| compound | space group | system | measured | method | remark | result |
|---|---|---|---|---|---|---|
| SmMgTl | No. 189 | hole transport | - | DFT-HSE06 | - | thermopower S with 1e+18 carriers/cm³ at 900 K -23 μV/K; thermopower S with 1e+19 carriers/cm³ at 900 K -22 μV/K; thermopower S with 1e+20 carriers/cm³ at 900 K -15 μV/K; thermopower S with 1e+21 carriers/cm³ at 900 K 56 μV/K |
| YAgMo<sub>2</sub>O<sub>8</sub> | No. 119 | - | - | DFT-r2SCAN | - | energy above the hull (EAH) 39 meV atom⁻¹; E<sub>coh</sub> per atom 5.70 eV atom⁻¹; crystallographic density D<sub>x</sub> 4.86 g/cm3 |
| CdS | No. 160 | - | - | r2SCAN with spin–orbit coupling | - | electrical conductivity per relaxation time σ/τ of the undoped material at 900 K 0.00032 ×10¹⁸ per Ω m s |
| Nb<sub>3</sub>B<sub>2</sub> | No. 127 | +3% axial strain in the [110] direction | - | DFT-PBEsol | - | electronic density of states near the Fermi level (within about 0.2 eV) 0.268 states/eV per atom; strain-induced change in total energy 13.29 meV atom⁻¹; longitudinal stress in uniaxial tension (+) or compression (−) 11.61 GPa |
| CuCo<sub>2</sub>O<sub>4</sub> | No. 8 | - | - | DFT-r2SCAN | - | paramagnetic Curie–Weiss temperature -143 K |
| Sr2Rh3O8 | C2/m | - | - | DFT-r2SCAN | - | shear modulus μ 42.0 GPa; Young's modulus (Y) 114 GPa; Poisson coefficient 0.35; crystallographic density D<sub>x</sub> 5.72 g/cm3; B 124 GPa; universal elastic anisotropy index 1.2 |
| MnSe | P4/nmm | transition: Néel | MnSe (Fm-3m): Néel temperature 130 K (roughly, in a sample partly turned to the NiAs type, by neutron diffraction) | HSE06 fit to orders, Monte Carlo | - | Néel temperature T<sub>N</sub> from a fit to HSE06 energies of magnetic orderings 351 K |
| V<sub>11</sub>Co | No. 71 | - | - | DFT-PBEsol | doubtful: the average over energy may be far from the value at the Fermi level itself, and can even change the other way | electronic density of states near the Fermi level (within about 0.4 eV) 1.262 states/eV per atom |
| K<sub>3</sub>In<sub>4</sub>Bi<sub>4</sub> | No. 12 | - | - | r2SCAN+rVV10 | - | crystallographic density D<sub>x</sub> 6.17 g/cm3; energy above the convex hull of competing phases 31 meV atom⁻¹; E<sub>coh</sub> per atom 2.46 eV atom⁻¹; density of states at the Fermi level 0.28 per eV per atom |
| Ge<sub>0.1875</sub>Si<sub>0.8125</sub>/Sn<sub>0.09375</sub>Si<sub>0.90625</sub> heterojunction grown on Si(001) | - | - | - | HSE06 with spin–orbit coupling | - | CBO (Sn0.09375Si0.90625 relative to Ge0.1875Si0.8125) -0.0855 eV; VBO (Ge0.1875Si0.8125 relative to Sn0.09375Si0.90625) -0.202 eV; calculated E<sub>g</sub>(Ge0.1875Si0.8125) 0.980 eV; calculated E<sub>g</sub>(Sn0.09375Si0.90625) 0.693 eV |
| Na2CuCoF6 | P21/c | - | - | r2SCAN+U | - | EFG tensor eigenvalue V<sub>zz</sub> for Na -0.65 ×10²¹ V/m²; (V<sub>xx</sub> − V<sub>yy</sub>)/V<sub>zz</sub> at the Na site 0.14; modulus of the sodium nuclear quadrupole coupling e²Qq/h 1.64 MHz; Na NQR frequency ν<sub>NQR</sub> (highest line) 0.821 MHz; EFG tensor eigenvalue V<sub>zz</sub> for Cu 22.9 ×10²¹ V/m²; (V<sub>xx</sub> − V<sub>yy</sub>)/V<sub>zz</sub> at the Cu site 0.91 |
| CaGeN<sub>2</sub> | No. 166 | - | - | DFT-HSE06 | - | atomic volume 11.1 Å3/atom |